DFT results

Experimentally, Bi2O3 (Pccn) has a volume of 17.62 Å³/atom (293 K, diffraction). According to PBE+D3(BJ), epsilon-Bi2O3 (remark: doubtful) has an average volume per atom of 17.4 Å³ per atom.
At the derived from G₀W₀@r2SCAN level, tetragonal MgKAs [P4/nmm, #129] (start: r²SCAN) shows a calculated absolute offset of the G₀W₀ energy gap E_g from 2.3 eV of 0.21 eV.
According to LDA, ε-Ti2N [P42/mnm] (+0.8% uniaxial strain along [110]) has an electronic DOS in a window of about ±0.2 eV centered on the Fermi energy of 0.475 states/eV per atom, an E(ε) − E(0) of 0.852 meV/atom and an applied uniaxial stress (σ > 0 for tension) of 3.197 GPa.
According to r2SCAN+rVV10, hexagonal GeH3AsO6 [P63, #173] has a total magnetic moment per atom of 0.00 μB per atom.
In the lab, LiBr (Fm-3m) shows a volume of 20.81 Å³/atom (diffraction). At the PET-OMAD-S (machine-learned potential) level, rock-salt LiBr shows an average volume per atom of 19.8 Å³ per atom.
According to r2SCAN, rhombohedral MnSrN2 [R-3m, #166] has a calculated band gap of 0.70 eV.
According to LDA+U, a 2D sheet of CoBr2 has a largest atomic spin magnetic moment of 2.567 μB.
According to r2SCAN, layered LiCrO2 [R-3m] has a ρ_calc of 4.36 g/cm3 and a cohesive energy of the solid of 5.12 eV atom⁻¹.
At the r2SCAN level, orthorhombic Fe2K2RbS4 [Cmcm, #63] shows a calculated smallest direct gap of 1.45 eV.
According to r2SCAN+U, orthorhombic CoLa4O8 [Cmmm, #65] (remark: the magnetic order is undecided) has a maximum local moment m_max of 0.94 μB, a magnetic polarization J of 0.06 T and an energy change from FM to the most stable non-FM ordering of 0.0 meV per magnetic atom.
At the PBEsol level, rhombohedral AgRh3Sr2 [R-3m, #166] shows a ρ_calc of 8.52 g/cm3 and a DOS at E_F of 0.97 per eV per atom.
As measured, CdF2 (Fm-3m) has a band gap of 8.0 eV (approximate value). At the HSE06@PBE level, fluorite CdF2 [Fm-3m, #225] shows a calculated band gap of 5.10 eV.